Formula & Symmetry & System & Functional & Remark & Result & lab value \\
\hline
Sn₃Pt₁₂Mn & P4/mmm & - & r²SCAN & - & hull distance 5 meV per atom; cohesion energy 5.49 eV/atom; DOS(EF) 0.50 per eV per atom; unenhanced Sommerfeld coefficient γ 18.7 mJ/(mol K²); density ρ 17.88 g/cm3; formation enthalpy with spin-orbit coupling -0.384 eV/atom & - \\
Co₄Ti₃Sc & P4/mmm & - & r²SCAN & - & hull distance 18 meV per atom; cohesion energy 5.00 eV/atom; DOS(EF) 0.47 per eV per atom; unenhanced Sommerfeld coefficient γ 8.88 mJ/(mol K²); density ρ 6.35 g/cm3 & - \\
Pt₅RhY₆ & Immm & - & r²SCAN & - & hull distance 62 meV per atom; cohesion energy 6.09 eV/atom; DOS(EF) 0.45 per eV per atom; unenhanced Sommerfeld coefficient γ 12.6 mJ/(mol K²); density ρ 10.64 g/cm3; formation enthalpy with spin-orbit coupling -1.180 eV/atom & - \\
Zn₁₁CuMg₁₇ & Cm & - & r²SCAN & - & hull distance 38 meV per atom; cohesion energy 1.77 eV/atom; DOS(EF) 0.32 per eV per atom; unenhanced Sommerfeld coefficient γ 21.8 mJ/(mol K²); density ρ 3.80 g/cm3 & - \\
SrLa2In3 & P4/mmm & - & r²SCAN & - & hull distance 31 meV per atom; cohesion energy 3.41 eV/atom; DOS(EF) 0.55 per eV per atom; unenhanced Sommerfeld coefficient γ 7.86 mJ/(mol K²); density ρ 6.17 g/cm3 & - \\
V₃ZrHf₂N₆ & P6̄2m & - & PBEsol+DMFT & - & Sommerfeld coefficient 16.45 mJ/(mol K²) & - \\
TaTiC & R3m & - & PBEsol+DMFT & - & Sommerfeld coefficient 4.989 mJ/(mol K²) & - \\
NbScO₄ & C2/m & - & r²SCAN & - & softest optical mode frequency at q = 0 (negative if unstable) 82.27 1/cm; αV/3 (300 K) 2.382 ppm/°C; macroscopic Grüneisen parameter at 300 K 0.524; heat capacity at constant pressure (300 K) 112.56 J/(mol K); entropy S at T = 298.15 K 108.48 J/(mol K) & - \\
a-C₉₁H₉ (at.%, mass density 3.464 g cm⁻³) & - & - & r²SCAN+rVV10 & a learned potential made the glass; the glass is under strong stress & vibrational entropy at 300 K 0.314 k_B per atom; zero-point vibrational energy (ZPVE) 201 meV per atom & - \\
GaAu₄Ge & P4/mmm & - & r²SCAN & - & hull distance 92 meV per atom; cohesion energy 3.39 eV/atom; DOS(EF) 0.34 per eV per atom; unenhanced Sommerfeld coefficient γ 4.86 mJ/(mol K²); density ρ 13.52 g/cm3; formation enthalpy with spin-orbit coupling 0.015 eV/atom & - \\
a-Si₁₆B₈C₄₆N₃₀ (at.%, mass density 2.898 g cm⁻³) & - & - & r²SCAN+rVV10 & a learned potential made the glass; the alloy has partly unmixed & vibrational entropy at 300 K 0.874 k_B per atom; zero-point vibrational energy (ZPVE) 142 meV per atom & - \\
Bi₂Ti₃HfP₂ & P3m1 & - & PBEsol+DMFT & - & Sommerfeld coefficient 7.488 mJ/(mol K²) & - \\
Pd₅Pt₃ & I4̄m2 & - & PBEsol+DMFT & - & Sommerfeld coefficient 34.728 mJ/(mol K²) & - \\
CaC2-type LuC₂ & - & - & r²SCAN & - & hull distance 102 meV per atom; cohesion energy 6.83 eV/atom; DOS(EF) 0.22 per eV per atom; unenhanced Sommerfeld coefficient γ 1.56 mJ/(mol K²); density ρ 8.67 g/cm3 & density 8.728 g/cm³ (X-ray) \\
ZnAg₂NaF₆ & P2₁/c & - & r²SCAN & - & hull distance 28 meV per atom; cohesion energy 3.35 eV/atom; DOS(EF) 0.17 per eV per atom; unenhanced Sommerfeld coefficient γ 3.9 mJ/(mol K²); density ρ 5.38 g/cm3 & - \\
brenkite (Ca₂CO₃F₂) & - & - & r²SCAN & - & phonon entropy Sph(50 K) 10.4 J/(mol K); phonon entropy Sph(100 K) 41.6 J/(mol K); phonon entropy Sph(200 K) 108.8 J/(mol K); phonon entropy Sph(298 K) 162.4 J/(mol K); phonon entropy Sph(600 K) 275.2 J/(mol K); phonon entropy Sph(1000 K) 368.8 J/(mol K) & - \\
InMgF₃ & C2/m & - & r²SCAN+rVV10 & - & phonon entropy Sph(50 K) 24.0 J/(mol K); phonon entropy Sph(100 K) 54.5 J/(mol K); phonon entropy Sph(200 K) 107.5 J/(mol K); phonon entropy Sph(298 K) 147.5 J/(mol K); phonon entropy Sph(600 K) 228.0 J/(mol K); phonon entropy Sph(1000 K) 290.0 J/(mol K) & - \\
GaFeAg₂O₄ & P3̄m1 & - & r²SCAN+U & - & phonon entropy Sph(50 K) 16.0 J/(mol K); phonon entropy Sph(100 K) 52.0 J/(mol K); phonon entropy Sph(200 K) 122.4 J/(mol K); phonon entropy Sph(298 K) 180.8 J/(mol K); phonon entropy Sph(600 K) 304.0 J/(mol K); phonon entropy Sph(1000 K) 401.6 J/(mol K) & - \\
InV2O5 & Cmcm & - & r²SCAN & - & hull distance 59 meV per atom; cohesion energy 5.60 eV/atom; DOS(EF) 0.20 per eV per atom; unenhanced Sommerfeld coefficient γ 3.84 mJ/(mol K²); density ρ 5.10 g/cm3 & - \\
CuFr₂O₂ & I4/mmm & - & r²SCAN+rVV10 & - & hull distance 51 meV per atom; DOS(EF) 0.66 per eV per atom; unenhanced Sommerfeld coefficient γ 7.80 mJ/(mol K²); density ρ 6.76 g/cm3; formation enthalpy with spin-orbit coupling -1.106 eV/atom & - \\
CoTi₂ & I4/mmm & ε_[110] = +1.2%, uniaxial & PBEsol+DMFT & - & Sommerfeld coefficient 9.027 mJ/(mol K²) & CoTi2 (Fd-3m): Sommerfeld coefficient 5.85 mJ/(mol K²) (by heat capacity, on a single crystal) \\
SnGaPt₆ & I4̄2m & - & r²SCAN & - & hull distance 14 meV per atom; cohesion energy 5.45 eV/atom; DOS(EF) 0.50 per eV per atom; unenhanced Sommerfeld coefficient γ 9.52 mJ/(mol K²); density ρ 18.03 g/cm3; formation enthalpy with spin-orbit coupling -0.390 eV/atom & - \\
Pd₃Sc₂Mg & P4/mmm & ε_[110] = +2.4%, uniaxial & PBEsol+DMFT & - & Sommerfeld coefficient 6.876 mJ/(mol K²) & - \\
Hf5MoSi4 & P4/m & - & r²SCAN & - & hull distance 7 meV per atom; cohesion energy 6.43 eV/atom; DOS(EF) 0.37 per eV per atom; unenhanced Sommerfeld coefficient γ 8.8 mJ/(mol K²); density ρ 10.6 g/cm3; formation enthalpy with spin-orbit coupling -0.824 eV/atom & - \\
a-Al₀.₆₅Si₀.₁₉B₀.₁₆O₀.₈₃₁N₀.₅₀₉ & - & - & r²SCAN+rVV10 & a learned potential made the glass & vibrational entropy at 300 K 1.43 k_B per atom; zero-point vibrational energy (ZPVE) 102 meV per atom & - \\
MgLa₂Si₂ & P4/mbm & - & r²SCAN & - & hull distance 0.0 meV per atom; cohesion energy 4.51 eV/atom; DOS(EF) 0.37 per eV per atom; unenhanced Sommerfeld coefficient γ 4.30 mJ/(mol K²); density ρ 4.66 g/cm3 & - \\
TmCsSiS₄ & P2₁2₁2₁ & - & r²SCAN+rVV10 & - & phonon entropy Sph(50 K) 34.3 J/(mol K); phonon entropy Sph(100 K) 85.4 J/(mol K); phonon entropy Sph(200 K) 166.6 J/(mol K); phonon entropy Sph(298 K) 224.7 J/(mol K); phonon entropy Sph(600 K) 338.8 J/(mol K); phonon entropy Sph(1000 K) 425.6 J/(mol K) & - \\
cubic Cu₃B₇O₁₃Br & - & - & r²SCAN & - & molar heat capacity at constant volume at 50 K 43 J/(mol K); molar heat capacity at constant volume at 100 K 108 J/(mol K); molar heat capacity at constant volume at 200 K 230 J/(mol K); molar heat capacity at constant volume at 298 K 326 J/(mol K); molar heat capacity at constant volume at 600 K 487 J/(mol K); molar heat capacity at constant volume at 1000 K 552 J/(mol K) & - \\
VSb₃Se₈ & R3̄m & - & r²SCAN+rVV10 & - & molar heat capacity at constant volume at 50 K 109 J/(mol K); molar heat capacity at constant volume at 100 K 214 J/(mol K); molar heat capacity at constant volume at 200 K 272 J/(mol K); molar heat capacity at constant volume at 298 K 287 J/(mol K); molar heat capacity at constant volume at 600 K 296 J/(mol K); molar heat capacity at constant volume at 1000 K 298 J/(mol K) & - \\
AlIr₂CaSi & P4/nmm & - & r²SCAN & - & hull distance 0.0 meV per atom; cohesion energy 5.91 eV/atom; DOS(EF) 0.30 per eV per atom; unenhanced Sommerfeld coefficient γ 3.55 mJ/(mol K²); density ρ 9.26 g/cm3; formation enthalpy with spin-orbit coupling -0.964 eV/atom & - \\
La₆SbAs₃P₂ & C2/m & - & r²SCAN+rVV10 & - & hull distance 25 meV per atom; cohesion energy 5.46 eV/atom; DOS(EF) 0.04 per eV per atom; unenhanced Sommerfeld coefficient γ 1.1 mJ/(mol K²); density ρ 5.78 g/cm3; formation enthalpy with spin-orbit coupling -1.756 eV/atom & - \\
Pt₂Rh₉Co & P4/mmm & - & r²SCAN & - & hull distance 32 meV per atom; cohesion energy 5.43 eV/atom; DOS(EF) 1.19 per eV per atom; unenhanced Sommerfeld coefficient γ 33.7 mJ/(mol K²); density ρ 13.76 g/cm3; formation enthalpy with spin-orbit coupling -0.010 eV/atom & - \\